DFT results

1. InS [Immm]: r2SCAN+rVV10 volume per atom 26.0 Å3/atom [experiment: InS (Pnnm): volume 23.29 Å³/atom (diffraction)]
2. Cs2Mg2PBi [P4mm]: r2SCAN+D4 volume per atom 33.2 Å3/atom
3. CuCrO2 (copper chromium oxide) [Cmcm], uniaxial strain ∥ [100]: -3%: PET-OMat-S (machine-learned potential) volume per atom 11.3 Å3/atom [experiment: unstrained CuCrO2 (R-3m): volume 10.91 Å³/atom (diffraction)]
4. Pt2Cu3Al5 [P4/mmm], +3.6% uniaxial strain along [110]: r2SCAN meta-GGA volume per atom 13.8 Å3/atom
5. PbMgS2 (lead magnesium sulfide) [P3m1], under 2 GPa pressure: optB86b-vdW volume per atom 26.8 Å3/atom
6. Ta-Pt compound TaPt2 [Immm], under 3 GPa pressure: r2SCAN+SOC volume per atom 15.6 Å3/atom [experiment: TaPt2 (Cmcm) at ambient pressure: volume 15.90 Å³/atom (diffraction)]
7. CuSiP2 [I-42d]: r2SCAN+SOC volume per atom 17.7 Å3/atom
8. W-Rh-Cu compound WRh2Cu [Pmmm]: PET-MAD-S 1.6 (machine-learned potential) volume per atom 13.9 Å3/atom
9. BaMnAs [P4/nmm]: rVV10 volume per atom 27.1 Å3/atom
10. Ca2LaInSe4 [P2/m]: r2SCAN+rVV10 volume per atom 28.1 Å3/atom
11. Li4Ti5V3O16 [Cm]: r2SCAN+U volume per atom 10.2 Å3/atom
12. Na2CeNp2S6 (sodium cerium neptunium sulfide) [C2/m]: r2SCAN+rVV10 volume per atom 25.4 Å3/atom
13. LaIr7 [Fm-3m]: r2SCAN meta-GGA volume per atom 15.7 Å3/atom
14. Ba2Ga2O5 (barium gallium oxide) [Imma]: r2SCAN meta-GGA volume per atom 14.4 Å3/atom
15. ScZrV2P2 (scandium zirconium vanadium phosphide) [I4mm]: DFT (PBEsol) volume per atom 14.9 Å3/atom
16. Fe-Zn-Al compound FeZn2Al [I4/mmm]: r2SCAN meta-GGA volume per atom 13.1 Å3/atom
17. Sr-Pd-Bi compound SrPd2Bi3 [C2/m]: r2SCAN+rVV10 volume per atom 26.1 Å3/atom
18. Sc2ZrNi4Ge2Si2 [Immm]: r2SCAN meta-GGA volume per atom 14.5 Å3/atom
19. Ta-V compound TaV3 [Fm-3m]: r2SCAN meta-GGA volume per atom 14.5 Å3/atom
20. CaP4 (calcium phosphide) [P21/c]: r2SCAN meta-GGA volume per atom 23.2 Å3/atom
21. YCa2SbO6 [Fm-3m]: HSE06 hybrid DFT volume per atom 13.9 Å3/atom
22. Tl3SbS3 [R3m]: DFT-LDA volume per atom 25.1 Å3/atom
23. Sc3MoN4 (scandium molybdenum nitride) [P2/c]: r2SCAN meta-GGA volume per atom 10.9 Å3/atom
24. Y5Bi4As (yttrium bismuth arsenide) [I4/mmm]: r2SCAN+rVV10 volume per atom 29.8 Å3/atom